Simulation summary

TiFeCoSi [Fm-3m]
functional: r2SCAN
remark: the magnetic order is undecided
total magnetic moment per atom: 0.00 μB per atom
measured: TiFeCoSi (F-43m): saturation moment per atom 0.3108 μB (magnetometry)

trirutile-type Li2MoF6 [P42/mnm]
functional: r²SCAN+U
remark: the magnetic order is undecided
total magnetic moment per atom: 0.22 μB per atom

In2PbFeCl6 [R-3], -0.8% [11-20] uniaxial strain
functional: r2SCAN
total magnetic moment per atom: 0.40 μB per atom

Ac2NiOsO8 [P-1]
functional: r²SCAN+U
total magnetic moment per atom: 0.00 μB per atom

Li2MgTi3Sb2Te3 [R3m]
functional: r2SCAN
total magnetic moment per atom: 0.00 μB per atom

Mg2PtSi [P63/mmc]
functional: r2SCAN
total magnetic moment per atom: 0.00 μB per atom

PuAu2Si2 [I4/mmm]
functional: r2SCAN
total magnetic moment per atom: 0.00 μB per atom

CaCuO2 [P4/mmm]
functional: r²SCAN+U
total magnetic moment per atom: 0.00 μB per atom